DFT results

orthorhombic Hg<sub>3</sub>PSb in Pmm2, orthorhombic
functional: PET-MAD-S 1.6 (machine-learned potential)
cell volume per atom: 27.5 Å^3/atom

hexagonal nickel oxide in P6<sub>3</sub>/mmc, hexagonal, transition: Néel
functional: PBE force theorem, Monte Carlo
AFM transition temperature T_N from force-theorem J<sub>ij</sub>: 639 K
experiment: NiO (Fm-3m): Néel temperature = 522 K (elastic constants)

tetragonal Cu<sub>2</sub>KSe<sub>2</sub> in I4/mmm, tetragonal
functional: PET-OMAD-S (machine-learned potential)
remark: without LO-TO splitting
ω<sub>max</sub>(Γ): 199 cm⁻¹

wurtzite cadmium selenide, at 3 GPa
functional: LDA
cell volume per atom: 26.3 Å^3/atom
experiment: CdSe (P63mc) at ambient pressure: volume = 28.05 Å³/atom (diffraction)

CsRbTc2Cl6 in Fm-3m
functional: r2SCAN+rVV10
maximum on-site magnetic moment: 3.54 μB
saturation magnetisation μ_0M_s: 0.00 T
FM stabilisation energy against the most favourable competing order: -295 meV per magnetic atom

orthorhombic RbHClF in Pmn2<sub>1</sub>, orthorhombic
functional: r2SCAN, of the electrons alone, at long wavelengths
index of refraction: 1.433
refractive index anisotropy (Δn): 0.035

rhombohedral CoSiB<sub>2</sub>O<sub>6</sub> in R-3, rhombohedral
functional: r2SCAN+U
computed E<sub>gap</sub>: 3.79 eV

orthorhombic NiCa<sub>2</sub>Si<sub>2</sub> in Cmcm, orthorhombic
functional: r²SCAN
formation energy per atom: -0.55 eV/atom

NaCaPdH6 in F-43m
functional: anisotropic Eliashberg theory in r2SCAN
r2SCAN superconducting critical temperature from the anisotropic Eliashberg equations: 6.3 K

orthorhombic KOH·4H<sub>2</sub>O in Amm2, orthorhombic
functional: r2SCAN+rVV10
formation energy per atom: -1.16 eV/atom

full-Heusler SnMnPd<sub>2</sub>
functional: r²SCAN
volumetric mass density: 9.84 g cm⁻³
decomposition energy (negative if stable): -5 meV per atom
cohesive energy (E<sub>coh</sub>): 4.20 eV/atom
DOS at the Fermi level: 0.38 per eV per atom

orthorhombic CoNbZr in Fddd, orthorhombic
functional: GGA-PBE
formation energy per atom: -0.19 eV/atom

orthorhombic Sn<sub>3</sub>Bi<sub>2</sub>Se<sub>6</sub> in Cmcm, orthorhombic
functional: r²SCAN
volumetric mass density: 6.53 g cm⁻³
cohesive energy (E<sub>coh</sub>): 3.09 eV/atom
experiment: Sn3Bi2Se6 (orthorhombic): density = 6.883 g/cm³ (calculated from X-ray cell)

orthorhombic ordered Hf<sub>0.4</sub>Ti<sub>0.6</sub>N in Immm, orthorhombic
functional: LDA
mean density of states in a window of roughly ±0.2 eV centred on E<sub>F</sub>: 0.361 states/eV per atom

rhombohedral LiSi<sub>6</sub>S in R-3m, rhombohedral
functional: r2SCAN+rVV10
formation energy per atom: -0.34 eV/atom

tetragonal ScP<sub>2</sub>O<sub>6</sub>F in I-42d, tetragonal
functional: r²SCAN
net magnetic moment μ: 0.00 μB/atom

hexagonal Bi<sub>2</sub>FeLu<sub>6</sub> in P-62m, hexagonal
functional: r²SCAN
volumetric mass density: 10.80 g cm⁻³
decomposition energy (negative if stable): -19 meV per atom
cohesive energy (E<sub>coh</sub>): 4.35 eV/atom
DOS at the Fermi level: 0.58 per eV per atom

γ-vanadium dihydride in Fm-3m, cubic, -1.5% biaxial strain in the (001) plane
functional: GGA-PBEsol
intrinsic resistivity at 300 K: 11.7 μΩ cm

rhombohedral Bi2Te3 in R-3m
functional: r2SCAN+D4
computed minimum vertical gap between the valence and conduction bands: 0.76 eV
experiment: smallest direct gap = 0.18 eV

monoclinic Mg<sub>4</sub>SbBr<sub>5</sub> in C2/m, monoclinic
functional: HSE
computed minimum vertical gap between the valence and conduction bands: 1.25 eV

LaYS3 in Fddd
functional: HSE
computed E<sub>gap</sub>: 2.69 eV
experiment: LaYS3 (P21/m): band gap = 2.0 eV (at an unstated temperature)

monoclinic PtPdNi<sub>4</sub> in C2/m, monoclinic, double counting: fixed, kelvin: 600
functional: PBEsol+DMFT at 600 K with a fixed double counting, paramagnetic
DMFT spectral gap in the paramagnetic state: 0.0 eV
mass renormalisation factor within DMFT: 2.0
linear specific-heat coefficient γ (DMFT, per f.u.): 71.1 mJ/(mol K²)
maximum persistent local moment μ<sub>loc</sub> (one Cartesian component, paramagnetic DMFT): 0.4 μB
largest equal-time local moment along one axis in DMFT: 1.06 μB

CsAlCl4 in I-4
functional: HSE
computed minimum vertical gap between the valence and conduction bands: 7.20 eV

hcp silver
functional: GGA-PBE
mean density of states in a window of roughly ±0.2 eV centred on E<sub>F</sub>: 0.295 states/eV per atom
average Fermi velocity: 13.01 10⁵ m/s

rhombohedral Al<sub>9</sub>Mg<sub>3</sub>Y<sub>2</sub>Ca<sub>4</sub> in R-3m, rhombohedral, no spin
functional: r²SCAN
computed E<sub>gap</sub>: 0.00 eV

tetragonal PbYPS in P4/mmm, tetragonal, (110) slab, 11.6 Å film
functional: GGA-PBE
mean nearest-neighbour distance: 2.810 angstrom
film thickness t from the outermost nuclear positions: 8.849 angstrom
shortest interatomic distance: 2.698 angstrom

orthorhombic Ba<sub>2</sub>PCl in Pnma, orthorhombic
functional: r2SCAN+rVV10
volumetric mass density: 4.15 g cm⁻³
decomposition energy (negative if stable): 47 meV per atom
cohesive energy (E<sub>coh</sub>): 4.28 eV/atom
experiment: Ba2PCl (anti-α-NaFeO2 type, R-3m): density = 4.01 g/cm³

CsCl-type RhMg in Pm-3m
functional: r²SCAN
intrinsic resistivity at 300 K: 4.3 μΩ cm

monoclinic ordered WS<sub>0.5</sub>Se<sub>1.5</sub> in P2<sub>1</sub>/m, monoclinic, isolated sheet, 2 layers
functional: GLLB-SC
remark: doubtful
direction-averaged hole mass m<sub>h</sub> (harmonic mean): 0.435 mₑ

rhombohedral indium monosulfide in R3m, rhombohedral, isolated sheet, 4 layers
functional: PET-MAD-S 1.6+D3(BJ) (machine-learned potential)
cleavage energy E<sub>cl</sub>: 0.33 J/m2

AgAl in Pmmn
functional: GGA-PBEsol
a-axis lattice constant: 3.048 angstrom
unit-cell parameter b: 3.880 angstrom
lattice constant c: 5.450 angstrom
volumetric mass density: 6.950 g cm⁻³
mean nearest-neighbour distance: 2.690 angstrom

rhombohedral BeNa<sub>2</sub>Cs<sub>2</sub>P<sub>2</sub> in R-3m, rhombohedral
functional: r²SCAN
net magnetic moment μ: 0.00 μB/atom